Calculated properties

[DFT (PBEsol)] ErMg2 Laves phase: direction-averaged CLTE (PBEsol, full QHA, T = 300 K) = 17.7 10⁻⁶/K, PBEsol percentage of the other modes' thermal expansion cancelled at 300 K by phonons that stiffen on expansion = 0.0 %, adiabatic temperature rise per unit pressure at 300 K (PBEsol) = 9.1 K/GPa
[MACE-MPA-0+D3(BJ) (machine-learned potential)] GaSbSe2Te in R3m, freestanding sheet, 1-layer: energy of cleavage = 0.45 J/m2
[AM05] CsCl-type YCu (remark: without LO-TO splitting): top zone-centre optical mode = 163 cm⁻¹
[r2SCAN meta-GGA] CaPrCo2O6 in R32: formation energy = -2.24 eV per atom
[r2SCAN meta-GGA] BaAlO(BO3) in C2/c: net spin moment = 0.00 Bohr magnetons per atom
[r2SCAN+rVV10] LaPt3S4 in C2/m: net spin moment = 0.00 Bohr magnetons per atom
[r2SCAN+U+rVV10] FeMoI4Cl in C2/m: ρ = 4.98 g/cm³, E_hull (compound itself excluded from the hull) = 39 meV atom⁻¹
[DFT (PBE)] BaCaSn in P-62m: ρ = 4.26 g/cm³, E_coh per atom = 2.97 eV per atom, density of states at the Fermi energy = 0.02 per eV per atom
[r2SCAN meta-GGA] K2SeBr3Cl3 in R3m, superlattice with 1/1 periodicity: direction-averaged hole mass mh (harmonic mean) = 1.897 m_0
[r2SCAN+rVV10] Sr3Mn4Hg2P6 in C2/m: electron effective mass = 0.71 m_0
[r2SCAN meta-GGA] NaY(CN2)2 in R-3m: net spin moment = 0.00 Bohr magnetons per atom
[r2SCAN+rVV10] Zr2Au in I4/mmm: formation energy = -0.45 eV per atom
[rev-vdW-DF2] HfN in P63mc: formation energy = -1.55 eV per atom; vs measured: HfN (cubic, Fm-3m): formation enthalpy -1.913 eV/atom
[DFT (PBEsol)] VIr3(100) slab in I4/mmm, 3.8 Å thin film: γ_surf = 3.34 J/m2
[r2SCAN meta-GGA] YPt2SnSi in P4/nmm: formation energy = -1.03 eV per atom
[r2SCAN meta-GGA] SrLa3GeSe3 in Pm-3m: ρ = 5.71 g/cm³, E_coh per atom = 5.16 eV per atom, density of states at the Fermi energy = 0.31 per eV per atom
[r2SCAN meta-GGA] CsRh3Bi5 in P6/mmm: spin polarization of the current (negative for minority spin) = 12 %, smallest principal plasma frequency = 1.07 eV, max. eigenvalue of the ωp tensor = 1.79 eV, resistivity × mean free path (ρλ) = 53.3 10⁻¹⁶ Ω m², ρ × λ (best axis) = 41.9 10⁻¹⁶ Ω m², product of bulk resistivity and mean free path along the least favourable axis = 116.8 10⁻¹⁶ Ω m²
[DFT (PBEsol)] Al2PAs in R3m: atomic volume = 21.7 Å³/atom
[r2SCAN+U] SrLaCuFeO5 in Cc: net spin moment = 0.00 Bohr magnetons per atom
[r2SCAN meta-GGA] LaPd2In in R-3m, non-spin-polarized: ρ = 8.67 g/cm³, E_coh per atom = 4.47 eV per atom, density of states at the Fermi energy = 0.52 per eV per atom
[r2SCAN meta-GGA] Sr2NiO2Cl2 in I4/mmm: net spin moment = 0.00 Bohr magnetons per atom
[DFT (PBEsol)] CaZn5 in P6/mmm: ρ = 6.054 g/cm³, average distance from each atom to its closest neighbor = 2.656 angstrom, unit-cell parameter a = 5.295 angstrom, cell length c = 4.146 angstrom, average distance from the Ca site to its 18 nearest neighbors = 3.261 angstrom; vs measured: a = 5.405, c = 4.183 Å
[DFT (PBE)] NaBaInP2 in P21/c: ρ = 4.07 g/cm³, E_hull (compound itself excluded from the hull) = -32 meV atom⁻¹, E_coh per atom = 3.14 eV per atom
[PBE+D3(BJ)] β-BeO: formation energy = -2.77 eV per atom; vs measured: BeO (P63mc): formation enthalpy -610.9 kJ/mol (298 K)